formula, symmetry, case, theory, remark, result, expt.
orthorhombic perovskite strontium hafnium oxide, "Pnma, no. 62", -, PBE+D3, -, theoretical band gap 4.24 eV, "SrHfO3 (Pnma): band gap = 6.1 eV (film, spectroscopic ellipsometry)"
CoTiTeO6, P-31c, at 600 K, r2SCAN+U, -, lattice heat conductivity 3.3 W/(m K); lattice contribution to thermal conductivity in the isotopically pure limit 3.3 W/(m K); lattice thermal conductivity of a polycrystal with 100 nm grains 2.7 W/(m K); lattice contribution to the thermal diffusivity 0.97 mm²/s; CV/V 3.40 MJ/(m³ K); heat-capacity-weighted mean anharmonic linewidth relative to frequency (%) 4.3, -
cubic Fe₃Ge, "Pm3̄m, no. 221", (001)-plane biaxial strain: +0.8%, HSE06, -, lowest zone-center optical phonon frequency (negative if imaginary) 189.9 cm^-1, -
monoclinic KCu₃Se₂, "C2/m, no. 12", -, r2SCAN shifted to the HSE06 gap, -, refractive index n for 589 nm light polarised at 38° to the c axis 3.09; n(589 nm) at 16° from the a axis 3.20; refractive index n along [010] at λ = 589 nm 3.32, -
LiBa2CuAs2, P-6m2, -, r2SCAN, -, non-SOC r2SCAN band gap 0.67 eV, -
monoclinic ordered SiSe₁.₅S₀.₅, "Cm, no. 8", "fluorine replacing selenium, crystallographic site 2a located at 0.12, 0, 0.35", r2SCAN+rVV10 with HSE06 band edges, -, (+/0) thermodynamic transition level above the valence band edge 1.04 eV; (+/0) thermodynamic transition level below the conduction band edge 1.85 eV; (0/−) thermodynamic transition level above the valence band edge 1.97 eV; (0/−) thermodynamic transition level below the conduction band edge 0.92 eV, -
orthorhombic RuSeS, "Pmn2₁, no. 31", -, r2SCAN, -, pressure coefficient of the band gap dE_g/dP 3.7 meV/GPa; theoretical change in band gap per unit volumetric strain -0.56 eV; theoretical hydrostatic deformation potential of the lowest direct gap (dE/d ln V) -1.17 eV; bulk modulus (K) 154 GPa, -
cubic Pd₆AuBi, "Fm3̄m, no. 225", -, r2SCAN, -, shear elastic modulus 34.7 GPa; elastic modulus 97.0 GPa; transverse contraction ratio 0.40; density 13.3 g/cc; bulk modulus (K) 161 GPa; AU 2.6, -
tetragonal EuSb₂O₄Cl, "P4/mmm, no. 123", -, r2SCAN, -, absolute value of the nuclear quadrupole coupling constant of oxygen 4.81 MHz; highest NQR transition frequency for O 1.30 MHz; EFG Vzz (Cl) 1.46 ×10²¹ V/m²; electric field gradient asymmetry η at the chlorine nucleus 0.00; absolute value of the nuclear quadrupole coupling constant of chlorine 2.88 MHz; highest NQR transition frequency for Cl 1.44 MHz, -
cubic ZnCr₂Te₄, "Fd3̄m, no. 227", "(111) surface plane, outermost layer Zn, subsurface 3 Te", r2SCAN+rVV10, -, vacuum work function 5.70 eV, -
monoclinic Cu₂MnSnTe₃S, "Cm, no. 8", -, HSE06, -, theoretical band gap 0.87 eV, -
orthorhombic Y₃Mg₂C, "Cmmm, no. 65", -, r2SCAN, -, perceptual lightness L* 76; CIELAB a* 2; colour coordinate b* 9; chroma in the CIE L*a*b* colour space 10, -
hexagonal Ta₂Ni₃Zn, "P6₃/mmc, no. 194", -, PBEsol, -, heat of formation -0.24 eV per atom, -
orthorhombic Y₂CuInSe₄, "Cmcm, no. 63", -, r2SCAN+rVV10, -, heat of formation -1.48 eV per atom, -
FeZrCoCuSiB amorphous alloy (atomic ratio Fe:Zr:Co:Cu:Si:B = 74:2:1:1:13:9), -, -, r2SCAN, a learned potential made the glass, harmonic phonon specific heat at 100 K 0.240 J g⁻¹ K⁻¹; harmonic phonon specific heat at 150 K 0.336 J g⁻¹ K⁻¹; harmonic phonon specific heat at 200 K 0.392 J g⁻¹ K⁻¹; harmonic phonon specific heat at 250 K 0.425 J g⁻¹ K⁻¹; harmonic phonon specific heat at room temperature 0.447 J g⁻¹ K⁻¹; harmonic phonon specific heat at 400 K 0.470 J g⁻¹ K⁻¹, -
monoclinic NiPd₃Si₄, "P2₁/m, no. 11", "(012) surface plane, NSP calculation", r2SCAN, -, surface energy γ 1.29 J/m^2, -
monoclinic Ba₃Ag₈In₃, "C2/m, no. 12", -, r2SCAN, -, shear elastic modulus 15.8 GPa; elastic modulus 42.7 GPa; transverse contraction ratio 0.35; density 7.41 g/cc; bulk modulus (K) 46.1 GPa; AU 0.62, -
tetragonal Ta₃Pd₂, "I4/mmm, no. 139", -, r2SCAN, -, EFG Vzz (Pd) -8.67 ×10²¹ V/m²; electric field gradient asymmetry η at the palladium nucleus 0.00; absolute value of the nuclear quadrupole coupling constant of palladium 138 MHz; highest NQR transition frequency for Pd 41.5 MHz, -
FeHfSi amorphous alloy (atomic ratio Fe:Hf:Si = 67:13:20), -, -, r2SCAN, a learned potential made the glass, harmonic phonon specific heat at 500 K 0.363 J g⁻¹ K⁻¹; harmonic phonon specific heat at 600 K 0.367 J g⁻¹ K⁻¹, -
tetragonal ScZr₄N₄, "I4/m, no. 87", -, r2SCAN, -, ħω_p 3.99 eV; rms electron group velocity at EF 4.65 ×10⁵ m/s; interconnect figure of merit ρλ 15.8 ×10⁻¹⁶ Ω m²; minimum plasma energy ħω_p 3.53 eV; largest principal value of ωp 4.77 eV; ρ × λ (best axis) 12.7 ×10⁻¹⁶ Ω m², -
NaGaO2, Pna21, "interstitial Na, in the growth that favours it most", r2SCAN with HSE06 band edges, -, E_form at the VBM (q = +1) -2.87 eV; E_form at the VBM (q = 0) 1.66 eV, -
Cs2Ni3S4, P63/mmc, -, r2SCAN+rVV10, -, effective mass of conduction electrons within the a–b plane 1.1 m₀; effective mass of electrons along the crystallographic c axis 2.1 m₀, -
orthorhombic TiNi₃, "Pmmn, no. 59", -, r2SCAN+rVV10, -, V/N 11.4 Å³/atom, TiNi3 (P63/mmc): volume = 11.67 Å³/atom (diffraction)
GeSiC2, P-6m2, +1% uniaxial strain along [1-100], r2SCAN+D3(BJ), -, strain energy per atom 2.041 meV/atom; applied uniaxial stress (σ > 0 for tension) 4.462 GPa, -